First ionization energy
- B: 801 kJ/mol
- C: 1086 kJ/mol
- N: 1402 kJ/mol
- O: 1314 kJ/mol